* Heusler NbRu2Al, +1.5% biaxial strain parallel to (001): DFT-r2SCAN volume 14.9 Å³ per atom; vs experiment: unstrained NbRu2Al (Fm-3m): volume = 14.43 Å³/atom (diffraction)
* AuO2F6 [P-1, No. 2], at 1 GPa: r²SCAN+D3(BJ) volume 12.5 Å³ per atom; vs experiment: AuO2F6 (P-1) at ambient pressure: volume = 13.27 Å³/atom (diffraction)
* LaVI5O16 [P2_1/c, No. 14]: DFT-HSE06 volume 15.7 Å³ per atom; vs experiment: volume = 15.52 Å³/atom (293 K, diffraction)
* K3Nb8O21 [P63/mcm]: DFT-r2SCAN volume 13.7 Å³ per atom; vs experiment: volume = 13.67 Å³/atom (diffraction)
* Ir2PdZn8 [Immm, No. 71]: DFT-r2SCAN volume 14.3 Å³ per atom
* SnPt3S4Se4 [P3m1, No. 156], at 1 GPa: rev-vdW-DF2 volume 20.1 Å³ per atom
* LuTi2Ni4Pd5 [P4/mmm, No. 123]: DFT-r2SCAN volume 13.9 Å³ per atom
* ordered In2S0.5Se1.5Te [R3m, No. 160]: r²SCAN+D3(BJ) volume 26.7 Å³ per atom
* pyrite-type SiN2, uniaxial strain ε = +1.2% along [001]: PET-OMat-S (machine-learned potential) volume 7.5 Å³ per atom
* Na2CoO3 [C2/m]: r²SCAN+U volume 10.1 Å³ per atom
* Si2ON2 [Cmc2_1, No. 36]: r²SCANh volume 11.8 Å³ per atom; vs experiment: volume = 11.81 Å³/atom (diffraction)
* CuPb2As3 [Cc, No. 9]: r²SCAN+SOC volume 27.3 Å³ per atom
* MnAl [Pm-3m, No. 221], +0.8% biaxial strain parallel to (110): DFT (LDA) volume 12.1 Å³ per atom
* Mg2Sc2Te5 [P-3m1, No. 164]: r²SCAN+rVV10 volume 32.7 Å³ per atom
* PbS [Pm-3m, No. 221]: rSCAN volume 23.9 Å³ per atom; vs experiment: PbS (Fm-3m): volume = 25.86 Å³/atom (120 K, diffraction)
* TaCo2Al [Fm-3m]: DFT-PBEsol volume 12.8 Å³ per atom